We ran r2SCAN with HSE06 band edges on interstitial fluorine (F_i) in CaSnF6 (Fm-3m) (growth conditions giving the lowest defect formation energy) and found that its defect formation energy with EF halfway between the VBM and CBM is 0.71 eV.

Measurements on bulk Ca2CdAs2 (Cmc21) find a band gap of 1.0 eV (UV/vis absorption). When a (010) slab of Ca2CdAs2 (Cmc21) (film thickness 16.2 Å) is calculated with PBEsol, the calculated energy band gap is 0.65 eV.

When Li2MgSi (P-43m) is calculated with r²SCAN, the Li root mean square displacement (1D RMSD) at 0 K is 0.099 Å, the Mg root mean square displacement (1D RMSD) at 0 K is 0.060 Å and the Si root mean square displacement (1D RMSD) at 0 K is 0.056 Å.

When Cs2AgCeI6 (Fm-3m) is calculated with HSE06, the magnitude of the largest Ce magnetic moment within atomic spheres is 1.01 μB.

When a samarium atom occupying a cadmium lattice site (SmCd) in MgCdSi2As4 (I-4) is calculated with r2SCAN with HSE06 band edges (remark: 4f levels left out), the charge-state transition level (+/0) referenced to the VBM is 1.65 eV, the charge-state transition level (+/0) under the CBM is 0.24 eV, the charge-state transition level (0/−) referenced to the VBM is 1.83 eV and the charge-state transition level (0/−) under the CBM is 0.05 eV.

Experimentally, Gd3(BO3)2F3 (C2/c) has a density of 6.628 g/cm³ (single crystal, 293 K, X-ray density, single-crystal X-ray diffraction). When Gd3(BO3)2F3 (C2/c) is calculated with r²SCAN, the E_above_hull is 16 meV atom⁻¹, the cohesive energy is 6.76 eV per atom and the D_calc is 6.63 g/cm3.

We ran r²SCAN on Ni2CuIn (I4/mmm) and found that its In 5p electron count per atom (filled states) is 2.6 and its occupied In 5p band centre relative to EF is -3.85 eV.

When TaCrP (Pnma) is calculated with r²SCAN, the average Bader charge of Ta is 1.15 e, the average Bader charge of Cr is 0.53 e and the average Bader charge of P is -1.67 e.